We ran HSE on ZnGa2Se3S [No. 1] and found that its theoretical E_g^dir is 2.70 eV, its theoretical energy gap including spin-orbit interaction is 2.58 eV and its theoretical min. direct gap (incl. SOC) is 2.58 eV. When Rb2PdPu3O12 [No. 12] is calculated with r²SCAN, the theoretical energy gap including spin-orbit interaction is 0.00 eV. We ran r²SCAN + SOC on valence-band holes in CsLi2Cl3 [No. 60] and found that its maximum S²σ/τ at 300 K is 10 ×10¹⁰ W/(m K² s), its maximum S²σ/τ at 600 K is 17 ×10¹⁰ W/(m K² s) and its maximum S²σ/τ at 900 K is 20 ×10¹⁰ W/(m K² s). We ran r²SCAN with HSE06 band edges on P on Si's site in rhombohedral Ca3SiO5 [R3m] (site 3a at 0 0 0.22) (remark: further charges may be stable; The perfect crystal gains by a distortion that a defect or a carrier set off in another calculation, so it is probably unstable at 0 K, and these numbers are for the undistorted form) and found that its trap level E_t − E_v (+/−) is 4.71 eV and its trap depth E_c − E_t (+/−) is 0.11 eV. When a Li dopant on a Ga site in Ca2Pt2Ga [No. 2] (1 out of 6) is calculated with AM05 (remark: doubtful: it includes the strain energy of another functional's geometry), the substitution energy is 1.10 eV. We ran GGA-PBEsol on InLiSn [No. 216] and found that its DOS near E_F (about ±0.2 eV) is 0.422 states/eV per atom, its mean carrier speed at the Fermi energy is 11.31 10⁵ m/s, its direction-averaged Drude plasma frequency is 8.037 eV and its bulk resistivity × MFP, directional mean is 9.054 10⁻¹⁶ Ω m². We ran r²SCAN+rVV10 on RaMnS2 [Cmcm] and found that its ΔE_f is -1.76 eV/atom. When Zr3TaGa2 [No. 42] is calculated with r²SCAN, the theoretical energy gap including spin-orbit interaction is 0.00 eV. When a Sr antisite on the In site in Sr2In2O5 [No. 12] is calculated with r²SCAN with HSE06 band edges (remark: further charges may be stable), the zero-phonon line for electron capture in charge state 0 is 1.74 eV, the Franck–Condon relaxation energy on electron trapping by the 0 charge state is 1.09 eV, the mean phonon energy of the q → q − 1 electron-capture transition with q = 0 is 50 meV, the lower bound to the Huang-Rhys S factor for electron capture at a centre in charge state 0 is 21.9, the classical CC-diagram barrier to nonradiative electron trapping by a defect of charge 0 is 0.10 eV and the peak photon energy emitted if electron capture by the 0 charge state is radiative is 0.65 eV. When Y6Ru5Ga [Immm] is calculated with r²SCAN, the elastic constant C44 is 46.9 GPa, the elastic constant C55 is 59.2 GPa and the elastic constant C66 is 47.2 GPa. We ran r²SCAN with HSE06 band edges on a Zn antisite on the Si site in Zn2SiO4 phase III (remark: further charges may be stable) and found that its zero-phonon line for electron capture in charge state -1 is 1.51 eV, its Franck–Condon relaxation energy on electron trapping by the -1 charge state is 0.87 eV, its mean phonon energy of the q → q − 1 electron-capture transition with q = -1 is 55 meV, its lower bound to the Huang-Rhys S factor for electron capture at a centre in charge state -1 is 15.8, its classical CC-diagram barrier to nonradiative electron trapping by a defect of charge -1 is 0.11 eV and its peak photon energy emitted if electron capture by the -1 charge state is radiative is 0.63 eV. When InAl3Sb2As2 [No. 8] is calculated with GGA-PBEsol, the volume is 27.1 Å³ per atom. When RbSrAcCl6 [No. 163] is calculated with r²SCAN+rVV10, the ΔE_f is -2.70 eV/atom. We ran r²SCAN+U on Ru2VO4F2 [No. 12] and found that its crystal density is 5.41 g/cm³, its decomposition energy (negative if stable) is 310 meV/atom and its DOS at E_F is 0.56 per eV per atom. When a sheet of ScIn2Se4 [R-3m] (1 layer) is calculated with BEEF-vdW, the cleavage energy is 0.18 J/m2. When MoBe22 [No. 227] is calculated with r²SCAN, the theoretical E_g is 0.00 eV. Experimentally, MoBe22 (Fd-3m) has a band gap of 0 eV (cubic, like Be22Re, a metal, no gap). We ran r²SCAN on Cu as a dilute alloying solute in V2GaC MAX phase (remark: it replaces Ga; with a chemical potential of -0.66 eV for the replaced atom) and found that its solution enthalpy referenced to the pure solute element is 0.24 eV. We ran r²SCAN+rVV10 on Cs6ZnBr8 [No. 148] and found that its energy offset between the first and second valence bands is 0.00 eV. We ran r²SCAN on Ba2Rh2Sn [Immm] and found that its bulk elastic modulus is 46 GPa. We ran r²SCAN+U on Pb2MnPuO6 [No. 12] and found that its electron effective mass for density of states calculations is 9.1 m_0, its N_c at 300 K is 6.9e+20 cm⁻³, its separation between the lowest conduction band and the next one of the same spin is 0.00 eV, its hole mass is 12 m_0, its m_dh* is 8.1 m_0 and its effective density of states at the valence band edge at 300 K is 5.8e+20 cm⁻³. When MnHClF2 [P21/m] is calculated with r²SCAN+U+rVV10, the volume is 13.3 Å³ per atom. We ran HSE on 33R-SiC and found that its high-frequency relative permittivity is 6.45, its index of refraction (n) is 2.54, its birefringence is 0.039, its sub-gap reflectivity R is 0.189 and its electronic polarizability is 3.18 Å³ per formula unit. When SiC (moissanite, P63mc) is measured, the size of the birefringence is 0.043 (synthetic). When SiC (phase not stated) is measured, the electronic permittivity is 6.52 (300 K). When SiC (α, 6H, P63mc) is measured, the refractive index is 2.67. We ran r²SCAN on B-type Ho2O3 and found that its volume is 13.4 Å³ per atom. Experimentally, Ho2O3 (Ia-3) has a volume of 14.80 Å³/atom (diffraction). When V3W2Cr [Cmmm] is calculated with r²SCAN, the modulus of elasticity in shear is 78.4 GPa, the E-modulus is 208 GPa, the Poisson ratio is 0.33, the crystal density is 11.4 g/cm³, the bulk modulus under hydrostatic loading is 199 GPa and the universal elastic anisotropy index is 0.47. We ran r²SCAN+U on LiMn10O20 [No. 15] and found that its largest atomic magnetic moment is 3.39 μB, its saturation magnetization is 1.08 T and its energy gain of the FM state over the most stable alternative spin configuration is 3 meV per magnetic atom. When CuFeO2 [No. 119] is calculated with HSE, the theoretical E_g^dir is 2.46 eV and the crystal density is 4.40 g/cm³. In the lab, CuFeO2 (delafossite, R-3m) shows a density of 5.41 g/cm³. We ran r²SCAN on Co2HfAl [No. 225] and found that its volume is 13.7 Å³ per atom. When Li2ZnW2O8 [No. 2] (at T = 600 K) is calculated with r²SCAN, the frequency below which phonons contribute 50% of κ_L is 64 cm-1 and the frequency below which phonons contribute 90% of κ_L is 583 cm-1. When Cu4Ga3AlSe8 [No. 1] is calculated with r²SCAN, the maximum polar LO phonon wavenumber is 363 cm-1. When a (1 1 0)-oriented ThReB4 surface [No. 65] (terminated by 2 B over Th) is calculated with r²SCAN, the work function φ is 3.79 eV. When electron carriers in Cs2PtH4 [No. 136] is calculated with r²SCAN + SOC, the maximum S²σ/τ at 300 K is 19 ×10¹⁰ W/(m K² s), the maximum S²σ/τ at 600 K is 32 ×10¹⁰ W/(m K² s) and the maximum S²σ/τ at 900 K is 40 ×10¹⁰ W/(m K² s). We ran r²SCAN+rVV10 on bcc W(110) grown on Bi2S3(100) and found that its minimum atom–atom distance between film and substrate is 2.36 Å and its interfacial dipole shift is -0.177 eV.